{"formula": "Rb3K4NaCl8", "sg": "R-3m", "xc": "r²SCAN+rVV10", "formation energy from the elements [eV/atom]": -2.24}
{"formula": "Y2MnRh4Ge3", "sg": "P-4m2", "xc": "DFT-r2SCAN", "Ge 4s PDOS per atom integrated over occupied states": 1.4, "occupied Ge 4s band centre relative to E_F [eV]": -9.45, "Ge 4p PDOS per atom integrated over occupied states": 2.9, "occupied Ge 4p band centre relative to E_F [eV]": -3.69}
{"formula": "YSc2N3", "sg": "Immm", "xc": "DFT-r2SCAN", "hole polaron coupling constant (Froehlich alpha)": 0.860, "stabilisation energy of the hole polaron [meV]": 62, "hole polaron effective mass [mₑ]": 0.54, "average ħω_LO [meV]": 71}
{"formula": "P63/mmc Li3As(10-10) on Pnma GeSe(100)", "xc": "r²SCAN+rVV10", "W_sep [J m⁻²]": 0.61, "shortest nearest-neighbour distance across the interface [Å]": 2.46, "dipole-induced potential shift at the interface [eV]": -1.43}
{"formula": "BaAgInTe3", "sg": "P21/m", "xc": "r²SCAN+rVV10", "band gap pressure coefficient [meV/GPa]": 49.5, "calculated volume deformation potential of the band gap a_V [eV]": -1.57, "calculated derivative of the smallest direct gap with respect to ln V [eV]": -1.57, "bulk modulus −V(∂P/∂V) [GPa]": 31.8}
{"formula": "amorphous Y2O3", "case": "Nb on Y's site, mean over sites", "xc": "DFT-HSE06", "remark": "this method missed its lab check; a learned potential made the glass", "unrelaxed charge transition level from E_VBM, -1 → 0 in the -1 geometry [eV]": 3.35, "vertical (Franck–Condon) -1 → 0 transition level below the CBM [eV]": 1.85}
{"formula": "Nb3MoAl4", "sg": "P-1", "xc": "vdW-DF2", "density of electronic states g(E) within roughly 0.4 eV on either side of the Fermi level [states/eV per atom]": 0.714}
{"formula": "NbNiPd", "sg": "I4mm", "xc": "SCAN+rVV10", "density of electronic states g(E) within roughly 0.2 eV on either side of the Fermi level [states/eV per atom]": 0.490, "average Fermi velocity [10⁵ m/s]": 4.064}
{"formula": "Fe2Pd3Ni", "case": "(100)-oriented film, about 12 Å thick ({112} on the underlying tetragonal axes), with Co for the outermost Fe", "xc": "DFT-r2SCAN", "remark": "doubtful: the cell isn't fully relaxed", "work function Φ [eV]": 4.41}
{"formula": "LaAgOTe", "sg": "P4/nmm", "case": "oxygen-site vacancy", "xc": "r²SCAN with HSE06 band edges", "remark": "further charges may be stable", "zero-phonon transition energy for hole capture by the q = 0 defect [eV]": 1.59, "d_FC (hole capture, initial charge state 0) [eV]": 0.26, "mean phonon energy E_ph for capture of a hole by the 0 charge state [meV]": 38, "Huang–Rhys factor (lower bound) for hole capture in the 0 charge state": 6.8, "classical barrier ΔE_b for non-radiative hole capture in the 0 charge state [eV]": 1.72, "luminescence band maximum for radiative capture of a hole by the defect with charge 0 [eV]": 1.33}
{"formula": "K4(H2P2O7)2·H2O", "sg": "C2/c", "case": "fluorine replacing oxygen, site 4e at 0 0.5 0.25", "xc": "r²SCAN with HSE06 band edges", "transition level (+1/−1) above E_v [eV]": 4.44, "transition level (+1/−1) below E_c [eV]": 2.68}
{"formula": "CaSnS2F", "sg": "P4/nmm", "xc": "DFT-HSE06", "calculated electronic band gap [eV]": 0.00}
{"formula": "EuPt4Hg", "sg": "F-43m", "xc": "DFT-r2SCAN", "calculated E_g^SOC [eV]": 0.00}
{"formula": "SrGaO(BO3)", "sg": "Pbam", "xc": "r²SCAN + spin-orbit coupling", "valence-band spin splitting Δ_v [meV]": 0.00, "linear-in-k valence-band spin-splitting parameter [eV Å]": 0.00, "conduction-band spin splitting Δ_c [meV]": 0.00, "spin-splitting parameter α of the conduction band [eV Å]": 0.00}
{"formula": "MoIr3", "sg": "P63/mmc", "xc": "DFT-r2SCAN", "average volume per atom [Å3/atom]": 14.5, "measured": "volume = 14.29 Å³/atom (diffraction)"}
{"formula": "Ti3Cu2Al4", "sg": "C2/m", "xc": "DFT-r2SCAN", "single-crystal elastic constant C44 [GPa]": 97.5, "single-crystal elastic constant C55 [GPa]": 81.8, "single-crystal elastic constant C66 [GPa]": 88.1, "single-crystal elastic constant C15 [GPa]": -9.0, "single-crystal elastic constant C25 [GPa]": -4.4, "single-crystal elastic constant C35 [GPa]": -11.4}